Simulation summary

Formula; Symmetry; System; Theory; Remark; Result; lab value
CdZn2S3; Cc, monoclinic; native zinc interstitial (Zn_i); r2SCAN with HSE06 band edges; -; "number of singly occupied orbitals in the +2 charge state 0.00; number of singly occupied orbitals in the +1 charge state 1; number of singly occupied orbitals in the 0 charge state 0.00"; -
Mo(110)/LaAlO3(10−10); -; -; r2SCAN+rVV10 with HSE06 band edges; -; electron Schottky barrier 1.58 eV; -
Mg5Pd2In5; C2/m, monoclinic; -; r²SCAN; -; formation energy -0.29 eV atom⁻¹; -
V2MoRu3; P4/mmm, tetragonal; -; r²SCAN; -; "plasma energy 4.59 eV; √⟨v_F²⟩ 3.64 ×10⁵ m/s; product of electrical resistivity ρ and carrier mean free path λ 9.99 ×10⁻¹⁶ Ω m²; smallest principal plasma frequency 2.52 eV; plasma frequency along the direction where it is highest 5.33 eV; product of resistivity and electron mean free path along the most favourable axis 7.58 ×10⁻¹⁶ Ω m²"; -
GeSbSe; C2/m, monoclinic; -; r2SCAN+rVV10; -; "electron affinity (EA) of a single layer 4.28 eV; geometric thickness of one layer (without vdW radii) 3.37 Å; stacking period per layer in the parent crystal 5.82 Å; closest atomic contact between neighboring layers 3.58 Å"; -
BaLaV4As4; P4/mmm, tetragonal; u: 6.1, j: 0.8, double counting: fixed, bands: pbesol, kelvin: 750; PBEsol+DMFT at 750 K with U = 6.1 eV, J = 0.8 eV and a fixed double counting; -; relative DMFT spectral weight of the magnetic ions at the poorer gap edge (taken as 0 for no gap or a gap set by a wide band) 0.00 %; -
Y5As3; P63/mcm; -; r²SCAN; -; volume per atom 23.9 Å^3/atom; -
2H-LaBr2; P63/mmc; at 600 K; r2SCAN+rVV10; -; "phononic part of the thermal conductivity 2.1 W/(m K); lattice contribution to thermal conductivity in the isotopically pure limit 2.1 W/(m K); κ_L at 100 nm grain size 1.6 W/(m K); phononic thermal diffusivity 1.7 mm²/s; isochoric volumetric heat capacity 1.23 MJ/(m³ K); anharmonic phonon line width in % of frequency (heat-capacity-weighted average) 2.3"; -
CoPt3; R-3m, rhombohedral; -; r²SCAN; -; "distance between the nearest cobalt and platinum atoms 2.60 Å; nearest-neighbour spacing d(Pt–Pt) 2.73 Å"; -
melt-quenched amorphous Se-Ge-As (30 at.% Ge and 21 at.% As, balance Se); -; -; r2SCAN+rVV10; "a learned potential made the glass; this method failed its lab check; its conductivities tend to be low"; "thermal conductivity at 300 K from Allen-Feldman theory 0.171 W/(m K); thermal diffusivity a (T = 300 K) 0.123 mm²/s"; -
In2S3; R-3c, rhombohedral; -2% (11-20) biaxial strain; MACE-MPA-0 (machine-learned potential); -; volume per atom 22.2 Å^3/atom; unstrained In2S3 (R-3c): volume = 21.83 Å³/atom (diffraction)
PtS2Cl2; C2/m; -; r2SCAN+rVV10 shifted to the HSE06 gap; -; "refractive index extrapolated to infinite wavelength 3.18; electronic dielectric constant 10.1; index of refraction n for 589 nm light 4.43; birefringence Δn at long wavelengths 0.896; birefringence (λ = 589 nm) 2.563; threshold energy for direct absorption of 1 per micrometer 1.45 eV"; -
SrRuO3; R-3c, rhombohedral; -; r²SCAN; -; calculated density 6.48 g/cm^3; SrRuO3 (orthorhombic, Pnma): density = 6.484 g/cm³
BaSn2S5; Pccn, orthorhombic; lattice parameters and atomic positions from r2SCAN+rVV10; LC-ωPBE; -; theoretical minimum direct band gap 7.35 eV; -
Sn2Ge3SiN8; Imm2, orthorhombic; carbon replacing germanium (CGe) (4-fold site), 1-in-6 replacement; optB88-vdW; -; theoretical E_gap (HOMO-LUMO) 0.150 eV; -
Cd5S3Te2; Imm2; +1.5% biaxial strain in the (010) plane; r²SCAN; -; volume per atom 29.4 Å^3/atom; -
2H-SnS2; P-3m1; S vacancy; HSE06; further charges may be stable; "trap level E_t − E_v (+2/0) 1.32 eV; trap depth E_c − E_t (+2/0) 1.00 eV"; -
Sb4SiSe8; F-43m, cubic; -; TPSSh; -; optical transition energy (median) 3.714 eV; -
LaNb3O9(10-1) slab; P21/m, monoclinic; outermost layer 2 O, subsurface La and O; r²SCAN; -; "occupied surface-state energy referenced to the valence band top 0.27 eV; direction-averaged surface stress (tensile positive) -0.1 N/m"; -
CsNbB2O6; Pmn21; on the r2SCAN structure; an optimally tuned hybrid with spin-orbit coupling; -; theoretical minimum direct band gap 6.01 eV; -
TiNbSi4; C2/m, monoclinic; -; LDA; doubtful: it includes the strain energy of another functional's geometry; formation energy -0.57 eV atom⁻¹; -
ZrCuGa; Imm2, orthorhombic; -; r²SCAN; metallic, and in good metals electrons carry most of the heat; "ratio of bulk modulus to shear modulus 1.69; longitudinal wave speed c_L 5.58 km s⁻¹; shear sound velocity 3.21 km s⁻¹; Debye velocity 3.56 km s⁻¹; Debye characteristic temperature 418 K; minimum phonon thermal conductivity 1.0 W/(m K)"; -
HgIn4As4Se; R3m, rhombohedral; indium monovacancy (VIn), Wyckoff position 3a (0, 0, 0.6); r2SCAN+rVV10 with HSE06 band edges; -; "trap level E_t − E_v (+1/0) 0.30 eV; trap depth E_c − E_t (+1/0) 0.00 eV"; -
R-3m Y2C(10-14) on Pnma YAlO3(001); -; -; r2SCAN+rVV10 with HSE06 band edges; this method failed a lab check: a barrier's change between two metals on one substrate; "electron Schottky barrier 2.77 eV; hole Schottky barrier 4.59 eV"; -
DyRbSe2; R-3m, rhombohedral; -; AM05+U; doubtful: the run may have ended in a false, metastable or unconverged electronic or spin state; magnetic moment per atom 1.24 Bohr magnetons per atom; -
CaMo3O(PO4)3; P21/m, monoclinic; -; r2SCAN+U; -; "number of electrons in occupied 4d states per Mo atom 4.0; VBM-referenced center of mass of the occupied Mo 4d partial DOS -3.41 eV; number of electrons in occupied 3p states per P atom 1.0; VBM-referenced center of mass of the occupied P 3p partial DOS -7.47 eV; number of electrons in occupied 2p states per O atom 5.0; VBM-referenced center of mass of the occupied O 2p partial DOS -5.18 eV"; -
Ce4O4Se3; Amm2, orthorhombic; -; r²SCAN; -; "number of electrons in occupied 4p states per Se atom 4.4; centroid of the occupied Se 4p PDOS (E_F = 0) -3.68 eV"; -
Ca3Mg2Cu2As4; P-3m1, trigonal; -; LDA+SOC; -; theoretical electronic band gap 0.15 eV; -
LaBiO3; R3c, rhombohedral; at 300 kelvin; r²SCAN; -; "Λ_median of heat-carrying phonons 17 nm; median group velocity of heat-carrying phonons 1.7 km s⁻¹; τ_median of heat-conducting phonons 7.2 ps"; -
LaMg3Ag2; P6/mmm, hexagonal; -; r²SCAN; -; "width of the energy range where the principal components of Re ε differ in sign 0.00 eV; mean imaginary part of the interband dielectric function from 800 to 2500 nm 37"; -
RbLi2InCl6; R-3, rhombohedral; -; r2SCAN+rVV10; -; "electron DOS effective mass 0.89 m0; electron effective density of states (Nc) at 300 K 2.1e+19 per cm³; E_CB2 − E_CB1 2.11 eV; effective mass (holes) 2.4 m0; valence-band density-of-states effective mass 14 m0; N_v at 300 K 1.3e+21 per cm³"; -
ScZrRhZn; P4mm, tetragonal; -; r²SCAN; -; "magnitude of e²qQ/h at the Zn site 7.47 MHz; highest ν_NQR(Zn) 2.24 MHz"; -